Compound & Space group & Case & Theory & Remark & Atomic volume [A^3/atom] & measured \\
\hline
hexagonal tungsten carbide & P-6m2, hexagonal & - & WC & - & 10.3 & volume = 10.38 Å³/atom (300 K, diffraction) \\
Al2W3 & P4/mbm, tetragonal & - & r2SCAN+rVV10 & - & 15.0 & - \\
CoZnTeO6 & P-31c, trigonal & - & r2SCAN+U & - & 10.5 & - \\
Pd5NiSe8 & F-43m, cubic & - & r2SCAN & - & 20.3 & - \\
Sc6SiSe5 & C2/m, monoclinic & - & r2SCAN & - & 20.5 & - \\
MnFr3H5 & I4/mcm, tetragonal & - & r2SCAN+rVV10 & - & 24.5 & - \\
ScRbC2S6 & R-3, rhombohedral & - & MACE-MPA-0 (machine-learned potential) & doubtful: it relaxed to a cell whose proportions differ from the given one's by over 8% & 24.6 & - \\
CClP & I4mm & - & rVV10 & - & 30.2 & - \\
VAuI6 & C2/m, monoclinic & - & r2SCAN+U+rVV10 & - & 35.4 & - \\
ordered NaMg1.2Zn0.8AlS4 & I-4, tetragonal & - & r2SCAN & - & 22.0 & - \\
CaIrO3-type magnesium metagermanate & - & ε_biax = +2% in the (100) plane & PBEsol & - & 9.5 & unstrained MgGeO3 (C2/c): volume = 10.88 Å³/atom (293 K, diffraction) \\
SnAg2MgTe4 & I-4, tetragonal & -1.2% strain applied along the [100] axis & HSE06 & - & 33.7 & - \\
ScYCSe & P-3m1, trigonal & - & PBEsol & - & 17.7 & - \\
SiSSe & Pm, monoclinic & - & rev-vdW-DF2 & - & 23.0 & - \\
Pt5LuAs & P4/mmm, tetragonal & - & r2SCAN & - & 16.8 & - \\
PbSnGe2 & Pmc2_1, orthorhombic & ε_biax = +0.8% in the (001) plane & r2SCAN+rVV10 & - & 30.2 & - \\